First-principles data

We ran GFN1-xTB (tight binding) on AlB$_{3}$N$_{4}$ in P$\bar{4}$m2 (at 3 GPa) and found that its volume is 7.1 Å^3/atom.

When SrPd4CuIn2 in R-3m is calculated with DFT (r2SCAN), the In 5p orbital occupancy per atom is 2.2 and the occupied In 5p band centre relative to E$_{F}$ is -3.02 eV.

Measurements on CuPO3F·2H2O (P21/c) find a volume of 10.51 Å³/atom (293 K, diffraction). When CuPO$_{3}$F·2H$_{2}$O in P2$_{1}$/c is calculated with r2SCAN+U+rVV10, the volume is 10.0 Å^3/atom.

When LaY$_{2}$Co$_{6}$ in P6/mmm is calculated with DFT (r2SCAN), the volume is 18.3 Å^3/atom.